Calculated properties

| Formula | Symmetry | Functional | Result | experiment |
|---|---|---|---|---|
| FeV$_4$S$_8$ | P6$_3$/mmc, hexagonal | r2SCAN | Bader partial charge averaged over Fe sites 1.13 e; Bader partial charge averaged over V sites 1.46 e; Bader partial charge averaged over S sites -0.87 e | - |
| wolframite indium niobate | - | revTPSS | cell volume per atom 12.2 Å³/atom | volume 11.96 Å³/atom (diffraction) |